Crystal, Symmetry, Case, Functional, Mean atomic volume [Å³/atom], expt.
Zr4S2Se5Te, P3m1, -, rev-vdW-DF2, 25, -
CoSn2, I4/mcm, [100] axis strained uniaxially by +1%, DFT (r2SCAN), 18, unstrained CoSn2 (I4/mcm): volume = 18.42 Å³/atom (diffraction)
Mo15Se19, P6_3/m, -, DFT (r2SCAN), 23, Mo15Se19 (R-3c): volume = 22.53 Å³/atom (diffraction)
Y12Al7Ge, I4/mcm, -, DFT (r2SCAN), 26, -
C12H24CoN18O10, P-1, -, r2SCAN+rVV10, 10, -
4H-SnS2, -, -, r2SCAN+rVV10, 23, -
Ca2HfO4, Pbam, -, DFT (r2SCAN), 13, -
CuGaGe2P4, Pc, -, r2SCAN+rVV10, 19, -
Ti2ZnGa, P4/mmm, (001) in-plane biaxial strain of +2.4%, DFT (PBEsol), 15, -
NbSn2S2Se4, P3m1, -, rVV10, 24, -
InO, I4/mmm, +2% biaxial strain in the (001) plane, DFT (PBEsol), 19, -
CSe2, Cmce, at p = 4 GPa, DFT (LDA), 20, -